CsNa₂AgO₂ (No. 139) was studied in MACE-MPA-0 (machine-learned potential), where its elastic constant C44 equals 3.13 GPa and its Poisson's ratio (Hill average) equals 0.371.
Within PBEsol, chalcopyrite MgSnAs2 (I-42d) is found to have an elastic constant C44 of 30.49 GPa, a highest zone-centre vibration of the computed cell of 284.2 cm⁻¹, a Poisson's ratio (Hill average) of 0.316, a longitudinal speed of sound in a polycrystal of 4.256 km/s, a transverse speed of sound in a polycrystal of 2.207 km/s and an elastic Debye temperature of 243.4 K.
Within PBEsol, AgIn₃As₂S₂ (No. 115) is found to have an elastic constant C44 of 25.14 GPa, a Poisson's ratio (Hill average) of 0.349, a longitudinal speed of sound in a polycrystal of 4.024 km/s, a transverse speed of sound in a polycrystal of 1.937 km/s and an elastic Debye temperature of 219.1 K.
Within PBEsol, ZrRuCoAl (No. 216) (on the lattice of ZrRuCoGa) is found to have an elastic constant C44 of 95.33 GPa, a largest spin moment on one atom of 0.000 μB, a Poisson's ratio (Hill average) of 0.285, a longitudinal speed of sound in a polycrystal of 6.377 km/s, a transverse speed of sound in a polycrystal of 3.494 km/s and an elastic Debye temperature of 478.1 K.
Fe2Al (P-3m1) was studied in MACE-MPA-0 (machine-learned potential), where its elastic constant C44 equals 74.78 GPa, its Poisson's ratio (Hill average) equals 0.314, its longitudinal speed of sound in a polycrystal equals 6.718 km/s, its transverse speed of sound in a polycrystal equals 3.498 km/s and its elastic Debye temperature equals 503.3 K.
Within PET-OMat-S (machine-learned potential), Ta3VW2 (P4/mmm) is found to have an elastic constant C44 of 40.73 GPa, a Poisson's ratio (Hill average) of 0.392, a longitudinal speed of sound in a polycrystal of 4.186 km/s, a transverse speed of sound in a polycrystal of 1.768 km/s and an elastic Debye temperature of 232.7 K.
Within SevenNet-l3i5 (machine-learned potential), CaCu3Si2 (P6/mmm) is found to have an elastic constant C44 of 45.98 GPa, a Poisson's ratio (Hill average) of 0.329, a longitudinal speed of sound in a polycrystal of 5.375 km/s, a transverse speed of sound in a polycrystal of 2.712 km/s and an elastic Debye temperature of 364.2 K.
SrLaIn (P63/mmc) was studied in PET-MAD-S 1.6 (machine-learned potential), where its elastic constant C44 equals 26.11 GPa, its Poisson's ratio (Hill average) equals 0.210, its longitudinal speed of sound in a polycrystal equals 3.490 km/s, its transverse speed of sound in a polycrystal equals 2.114 km/s and its elastic Debye temperature equals 214.9 K.
Ca₂Ni₃CuSnSi (No. 156) was studied in MACE-MPA-0 (machine-learned potential), where its elastic constant C44 equals 21.37 GPa, its Poisson's ratio (Hill average) equals 0.277, its longitudinal speed of sound in a polycrystal equals 4.608 km/s, its transverse speed of sound in a polycrystal equals 2.560 km/s and its elastic Debye temperature equals 318.2 K.
VTa4TiC6 (P-3m1) was studied in PET-OMAD-S (machine-learned potential), where its elastic constant C44 equals 208.0 GPa, its Poisson's ratio (Hill average) equals 0.255, its longitudinal speed of sound in a polycrystal equals 6.575 km/s, its transverse speed of sound in a polycrystal equals 3.772 km/s and its elastic Debye temperature equals 571.2 K.
Within MACE-MPA-0 (machine-learned potential), Zr₈NiPtGa₂ (No. 89) is found to have an elastic constant C44 of 45.42 GPa, a Poisson's ratio (Hill average) of 0.348, a longitudinal speed of sound in a polycrystal of 4.553 km/s, a transverse speed of sound in a polycrystal of 2.199 km/s and an elastic Debye temperature of 270.7 K.
Within MACE-MPA-0 (machine-learned potential), La₂NiGa₄Ge₂ (No. 139) is found to have an elastic constant C44 of 31.22 GPa, a Poisson's ratio (Hill average) of 0.257, a longitudinal speed of sound in a polycrystal of 4.171 km/s, a transverse speed of sound in a polycrystal of 2.386 km/s and an elastic Debye temperature of 285.5 K.
Within PBEsol, MgRhNiIn (No. 216) is found to have an elastic constant C44 of 97.35 GPa and a Poisson's ratio (Hill average) of 0.354.
When AlAs (F-43m) is measured, the Poisson's ratio is 0.27, the longitudinal speed of sound is 5.7 km/s (approximate, derived from GaAs/AlAs superlattice line frequencies with elastic model, along growth axis, Raman folded acoustic phonons) and the Debye temperature is 416 K (single crystal). B8 AlAs was studied in GFN1-xTB (tight binding) (remark: doubtful: it relaxed to a cell whose proportions differ from the given one's by over 8%), where its elastic constant C44 equals 35.41 GPa, its Poisson's ratio (Hill average) equals 0.357, its longitudinal speed of sound in a polycrystal equals 4.898 km/s, its transverse speed of sound in a polycrystal equals 2.307 km/s and its elastic Debye temperature equals 302.2 K.
ZnHg4Se2Te3 (I-4m2) was studied in PET-MAD-S 1.6 (machine-learned potential), where its elastic constant C44 equals 22.05 GPa, its Poisson's ratio (Hill average) equals 0.345, its longitudinal speed of sound in a polycrystal equals 2.924 km/s, its transverse speed of sound in a polycrystal equals 1.421 km/s and its elastic Debye temperature equals 150.2 K.
NaLiGeF₆ (No. 149) was studied in PET-MAD-S 1.6 (machine-learned potential), where its elastic constant C44 equals 22.83 GPa, its Poisson's ratio (Hill average) equals 0.253, its longitudinal speed of sound in a polycrystal equals 4.549 km/s, its transverse speed of sound in a polycrystal equals 2.617 km/s and its elastic Debye temperature equals 379.9 K.
Bi₂Ir (No. 225) was studied in PBEsol, where its elastic constant C44 equals 25.64 GPa, its Poisson's ratio (Hill average) equals 0.357, its longitudinal speed of sound in a polycrystal equals 3.411 km/s, its transverse speed of sound in a polycrystal equals 1.610 km/s and its elastic Debye temperature equals 185.6 K.
CsTlY₂Se₄ (No. 187) was studied in PET-OMAD-S (machine-learned potential), where its elastic constant C44 equals 23.26 GPa, its Poisson's ratio (Hill average) equals 0.268, its longitudinal speed of sound in a polycrystal equals 3.429 km/s, its transverse speed of sound in a polycrystal equals 1.929 km/s and its elastic Debye temperature equals 207.1 K.
Within EAM (force field), Ta₃Co₃Cu₄ (No. 156) is found to have an elastic constant C44 of 42.55 GPa and a Poisson's ratio (Hill average) of 0.409.
In experiments on LuNiC2 (monoclinic CDW superstructure, Cm), the Debye temperature is 500 K (single crystal, calorimetric, low temperature specific heat). LuNiC₂ (No. 129) was studied in PET-OMat-S (machine-learned potential), where its elastic constant C44 equals 63.32 GPa, its Poisson's ratio (Hill average) equals 0.293, its longitudinal speed of sound in a polycrystal equals 5.425 km/s, its transverse speed of sound in a polycrystal equals 2.936 km/s and its elastic Debye temperature equals 438.4 K.
Y₈Fe₂InGa₅ (No. 139) was studied in PET-OMat-S (machine-learned potential), where its elastic constant C44 equals 38.92 GPa, its Poisson's ratio (Hill average) equals 0.270, its longitudinal speed of sound in a polycrystal equals 4.022 km/s, its transverse speed of sound in a polycrystal equals 2.258 km/s and its elastic Debye temperature equals 264.8 K.
Within PET-MAD-S 1.6 (machine-learned potential), Zn4SSe2Te (R3m) is found to have an elastic constant C44 of 26.51 GPa, a Poisson's ratio (Hill average) of 0.286, a longitudinal speed of sound in a polycrystal of 4.373 km/s, a transverse speed of sound in a polycrystal of 2.395 km/s and an elastic Debye temperature of 278.3 K.
Within MACE-MPA-0 (machine-learned potential), CrPt₆P (No. 123) is found to have an elastic constant C44 of 56.72 GPa, a Poisson's ratio (Hill average) of 0.382, a longitudinal speed of sound in a polycrystal of 4.101 km/s, a transverse speed of sound in a polycrystal of 1.794 km/s and an elastic Debye temperature of 243.9 K.
Ga₅N₂P₂Sb (No. 160) was studied in PET-MAD-S 1.6 (machine-learned potential), where its elastic constant C44 equals 48.61 GPa, its Poisson's ratio (Hill average) equals 0.279, its longitudinal speed of sound in a polycrystal equals 5.381 km/s, its transverse speed of sound in a polycrystal equals 2.981 km/s and its elastic Debye temperature equals 377.9 K.
Within SevenNet-l3i5 (machine-learned potential), Ni₄Zn₃Al (No. 139) is found to have an elastic constant C44 of 75.61 GPa, a Poisson's ratio (Hill average) of 0.390, a longitudinal speed of sound in a polycrystal of 5.106 km/s, a transverse speed of sound in a polycrystal of 2.171 km/s and an elastic Debye temperature of 318.4 K.
Mg2Zr2Al (I4/mmm) was studied in MACE-MPA-0 (machine-learned potential), where its elastic constant C44 equals 59.46 GPa, its Poisson's ratio (Hill average) equals 0.261, its longitudinal speed of sound in a polycrystal equals 5.336 km/s, its transverse speed of sound in a polycrystal equals 3.035 km/s and its elastic Debye temperature equals 364.7 K.
NiCuSn₄ (No. 123) was studied in MACE-MPA-0 (machine-learned potential), where its elastic constant C44 equals 7.71 GPa, its highest zone-centre vibration of the computed cell equals 152.7 cm⁻¹, its Poisson's ratio (Hill average) equals 0.397, its longitudinal speed of sound in a polycrystal equals 3.459 km/s, its transverse speed of sound in a polycrystal equals 1.431 km/s and its elastic Debye temperature equals 171.6 K.
Within CHGNet 0.3.0 (machine-learned potential), Ba₃ScAl₂O₉ (No. 164) is found to have an elastic constant C44 of 29.32 GPa, a Poisson's ratio (Hill average) of 0.372, a longitudinal speed of sound in a polycrystal of 5.368 km/s, a transverse speed of sound in a polycrystal of 2.426 km/s and an elastic Debye temperature of 343.2 K.
Within PBEsol, GaIn₄P₂As₃ (No. 119) is found to have an elastic constant C44 of 39.59 GPa, a Poisson's ratio (Hill average) of 0.289, a Vickers hardness (empirical estimate) of 4.604 GPa, a longitudinal speed of sound in a polycrystal of 4.428 km/s, a transverse speed of sound in a polycrystal of 2.413 km/s and an elastic Debye temperature of 271.0 K.
Within PET-OMat-S (machine-learned potential), Mg2ScZrAu2Cu2 (P-4m2) is found to have an elastic constant C44 of 47.17 GPa, a Poisson's ratio (Hill average) of 0.358, a longitudinal speed of sound in a polycrystal of 4.069 km/s, a transverse speed of sound in a polycrystal of 1.915 km/s and an elastic Debye temperature of 246.4 K.
TiMo2Al2 (P4/mbm) was studied in PET-OMat-S (machine-learned potential), where its elastic constant C44 equals 100.4 GPa, its Poisson's ratio (Hill average) equals 0.270, its longitudinal speed of sound in a polycrystal equals 6.680 km/s, its transverse speed of sound in a polycrystal equals 3.748 km/s and its elastic Debye temperature equals 496.3 K.
Within PET-MAD-S 1.6 (machine-learned potential), BeAg2SnS4 (I-42m) is found to have an elastic constant C44 of 27.92 GPa, a Poisson's ratio (Hill average) of 0.333, a longitudinal speed of sound in a polycrystal of 4.466 km/s, a transverse speed of sound in a polycrystal of 2.236 km/s and an elastic Debye temperature of 270.0 K.